Calculated properties

Calculations on Sc<sub>2</sub>HfNiCu<sub>2</sub>Al<sub>3</sub> (Cm, monoclinic) with DFT (r2SCAN) yield an E<sub>form</sub> of -0.55 eV/atom.

With r²SCAN+rVV10, we obtain for MgGaAlSiN4 (I-4) an E<sub>form</sub> of -1.27 eV/atom.

With r²SCAN+rVV10, we obtain for Tl4ErY3S8 (R-3m) an E<sub>form</sub> of -1.74 eV/atom.

Calculations on SbSeBr (P2<sub>1</sub>/m, monoclinic) with vdW-DF3-opt2 yield an E<sub>form</sub> of -0.55 eV/atom.

With DFT (r2SCAN), we obtain for InGaAsSb (I2<sub>1</sub>2<sub>1</sub>2<sub>1</sub>, orthorhombic) an E<sub>form</sub> of -0.29 eV/atom.

With DFT (LDA), we obtain for V<sub>6</sub>PtZn (Pm-3, cubic) an E<sub>form</sub> of -0.25 eV/atom.

With r²SCAN+rVV10, we obtain for RbMgZrSe<sub>3</sub> (P2<sub>1</sub>/m, monoclinic) an E<sub>form</sub> of -1.49 eV/atom.

Calculations on RuNF<sub>2</sub> (C2/c, monoclinic) with r²SCAN+rVV10 yield an E<sub>form</sub> of -1.36 eV/atom.

Calculations on a random solid solution of LaCo<sub>0.5</sub>Rh<sub>1.5</sub>Ge<sub>2</sub> (I4/mmm, tetragonal) with DFT (r2SCAN) yield an E<sub>form</sub> of -0.86 eV/atom.

Calculations on Ag<sub>4</sub>Al<sub>7</sub> (C2/m, monoclinic) with PET-OMAD-S (machine-learned potential) yield an E<sub>form</sub> of -0.05 eV/atom.

With DFT (r2SCAN), we obtain for Pr<sub>6</sub>Ti<sub>2</sub>O<sub>6</sub>S<sub>7</sub> (P2<sub>1</sub>/m, monoclinic) an E<sub>form</sub> of -2.89 eV/atom.

With DFT (r2SCAN), we obtain for a random solid solution of Ti<sub>0.031</sub>Si<sub>0.969</sub>C (F-43m, cubic) an E<sub>form</sub> of -0.28 eV/atom.

With r²SCAN+rVV10, we obtain for DyTmGeI<sub>2</sub> (R3m, rhombohedral) an E<sub>form</sub> of -1.42 eV/atom.

Calculations on PdSi9 (P-3m1) with DFT (r2SCAN) yield an E<sub>form</sub> of -0.08 eV/atom.

Calculations on In<sub>3</sub>GaS<sub>4</sub>Te<sub>2</sub> (Cm, monoclinic) with DFT (r2SCAN) yield an E<sub>form</sub> of -0.59 eV/atom.

Calculations on CaAgSi<sub>2</sub> (Pnma, orthorhombic) with DFT (r2SCAN) yield an E<sub>form</sub> of -0.34 eV/atom.

With r²SCAN+rVV10, we obtain for ThZr<sub>6</sub>Ni<sub>7</sub>In<sub>3</sub>PbBi<sub>3</sub> (R3, rhombohedral) an E<sub>form</sub> of -0.55 eV/atom.

With DFT (r2SCAN), we obtain for TaCoRuRh (Pmmm, orthorhombic) an E<sub>form</sub> of -0.33 eV/atom.

With DFT (r2SCAN), we obtain for La<sub>2</sub>PdSn<sub>3</sub> (Pmm2, orthorhombic) an E<sub>form</sub> of -0.84 eV/atom.

With DFT (r2SCAN), we obtain for HfS (P6<sub>3</sub>/mmc, hexagonal) an E<sub>form</sub> of -1.39 eV/atom.

With vdW-DF3-opt2, we obtain for orthorhombic PdS2 (Pbca) an E<sub>form</sub> of -0.33 eV/atom. Experimentally, it has a formation enthalpy of -81 kJ/mol, or -0.28 eV/atom (298 K, thermochemical tables).

With r²SCANh, we obtain for PdWO<sub>4</sub> (Cmmm, orthorhombic) an E<sub>form</sub> of -1.52 eV/atom.

With DFT (r2SCAN), we obtain for Sc<sub>2</sub>WC<sub>2</sub>Br (P-6m2, hexagonal) an E<sub>form</sub> of -0.74 eV/atom.

Calculations on BeCuGaSe<sub>3</sub> (Cc, monoclinic) with DFT-PBEsol (remark: doubtful: it relaxed to a cell whose proportions differ from the given one's by over 8%) yield an E<sub>form</sub> of -0.55 eV/atom.

With rev-vdW-DF2, we obtain for CaH<sub>2</sub>S<sub>2</sub> (P-3m1, trigonal) an E<sub>form</sub> of -1.00 eV/atom.

Calculations on YNiAlGa (Cmc2<sub>1</sub>, orthorhombic) with MACE-MPA-0 (machine-learned potential) yield an E<sub>form</sub> of -0.65 eV/atom.

With r²SCAN+rVV10, we obtain for YbPb<sub>2</sub>P<sub>2</sub> (R-3m, rhombohedral) an E<sub>form</sub> of -0.66 eV/atom.

Calculations on Ti<sub>7</sub>Mn<sub>8</sub>Sn<sub>5</sub> (Cmcm, orthorhombic) with DFT (r2SCAN) yield an E<sub>form</sub> of -0.20 eV/atom.

Calculations on Hf<sub>2</sub>WO<sub>7</sub> (P-1, triclinic) with DFT (r2SCAN) yield an E<sub>form</sub> of -3.17 eV/atom.

Calculations on Na<sub>2</sub>In<sub>2</sub>GeSe<sub>6</sub> (Cc, monoclinic) with BEEF-vdW yield an E<sub>form</sub> of -0.70 eV/atom.

With PET-OMat-S (machine-learned potential), we obtain for AgCd<sub>5</sub> (P4/mmm, tetragonal) an E<sub>form</sub> of -0.02 eV/atom.

Calculations on La<sub>6</sub>C<sub>2</sub>N (C2/m, monoclinic) with hybrid DFT (HSE06) (remark: doubtful: it includes the strain energy of another functional's geometry) yield an E<sub>form</sub> of -0.42 eV/atom.